Simulation summary

PET-OMat-S (machine-learned potential) gives Zr2Ta3Cr (No. 166) (remark: without LO-TO splitting) a highest zone-center phonon frequency of 248 cm⁻¹.

N12 predicts that Zr2RuAl3 (R-3m) (remark: without LO-TO splitting) has a highest zone-center phonon frequency of 456 cm⁻¹.

r2SCAN+rVV10 gives Cs2Au2Se3 (No. 15) (remark: without LO-TO splitting) a highest zone-center phonon frequency of 244 cm⁻¹.

r²SCAN predicts that RbCo2P2 (No. 139) (at the lattice parameters of CsCo2P2) (remark: without LO-TO splitting) has a highest zone-center phonon frequency of 382 cm⁻¹.

r²SCAN predicts that Ta4WCr (P4/mmm) (remark: without LO-TO splitting) has a highest zone-center phonon frequency of 237 cm⁻¹.

SevenNet-0 (machine-learned potential) gives PbZrN2 (No. 166) (remark: without LO-TO splitting) a highest zone-center phonon frequency of 516 cm⁻¹.

r2SCAN+rVV10 predicts that Bi3SbTe6 (No. 11) (remark: without LO-TO splitting) has a highest zone-center phonon frequency of 165 cm⁻¹.

r²SCAN predicts that Ga2GeO5 (No. 58) (remark: without LO-TO splitting) has a highest zone-center phonon frequency of 947 cm⁻¹.

r2SCAN+rVV10 predicts that KH7C3O3 (No. 12) (remark: without LO-TO splitting) has a highest zone-center phonon frequency of 2948 cm⁻¹.

HISS predicts that Ta3NbCr2 (No. 123) (at the lattice parameters of Ta3NbMo2) (remark: without LO-TO splitting) has a highest zone-center phonon frequency of 296 cm⁻¹.

r²SCAN gives In2GaAsSb2 (P-4m2) (remark: without LO-TO splitting) a highest zone-center phonon frequency of 219 cm⁻¹.

PET-MAD-S 1.6 (machine-learned potential) predicts that La4Hf (No. 166) (pressure: 2 GPa) (remark: without LO-TO splitting) has a highest zone-center phonon frequency of 96 cm⁻¹.

r²SCAN predicts that CaLaAuCu (No. 216) (remark: without LO-TO splitting) has a highest zone-center phonon frequency of 176 cm⁻¹.

SevenNet-0 (machine-learned potential) gives Ag3SF (No. 146) (remark: without LO-TO splitting) a highest zone-center phonon frequency of 260 cm⁻¹.

r²SCAN gives AgCuSn2S4 (No. 42) (remark: has imaginary modes; without LO-TO splitting) a highest zone-center phonon frequency of 282 cm⁻¹.

PET-MAD-S 1.6+D3(BJ) (machine-learned potential) gives Bi2OS2 (No. 129) (+2% (001) biaxial strain) (remark: without LO-TO splitting) a highest zone-center phonon frequency of 462 cm⁻¹.

SevenNet-l3i5 (machine-learned potential) predicts that MnP-type nickel monosilicide (No. 62) (uniaxial strain ε = +1% along [100]) (remark: without LO-TO splitting) has a highest zone-center phonon frequency of 357 cm⁻¹. In the lab, NiSi (Pnma) shows a highest zone-centre phonon of 398 cm⁻¹ (film, Raman scattering at room temperature).

GGA-PBEsol gives Ti4NiZn (P4/mmm) (remark: without LO-TO splitting) a highest zone-center phonon frequency of 307 cm⁻¹.

PET-MAD-S 1.6+D3(BJ) (machine-learned potential) gives Mg2SiTe4 (No. 121) (remark: without LO-TO splitting) a highest zone-center phonon frequency of 365 cm⁻¹.

r²SCAN predicts that Rb3Ag3Sb2 (No. 166) (at the lattice parameters of Cs3Ag3Sb2) (remark: without LO-TO splitting) has a highest zone-center phonon frequency of 186 cm⁻¹.

rVV10 gives NaH2N (No. 113) (-0.5% (001) biaxial strain) (remark: without LO-TO splitting) a highest zone-center phonon frequency of 3267 cm⁻¹. In the lab, unstrained NaH2N (Fddd) shows a highest zone-centre phonon of 3261 cm⁻¹ (powder, 295 K, Raman spectroscopy).

r²SCAN gives Sr2TaO3N (No. 63) (remark: has imaginary modes; without LO-TO splitting) a highest zone-center phonon frequency of 994 cm⁻¹.

r2SCAN+rVV10 predicts that Cd3Tl2Sb3 (C2/m) (remark: without LO-TO splitting) has a highest zone-center phonon frequency of 165 cm⁻¹.

HSE06+D3(BJ) gives SOCl2 (thionyl dichloride) (No. 11) (remark: without LO-TO splitting) a highest zone-center phonon frequency of 1273 cm⁻¹.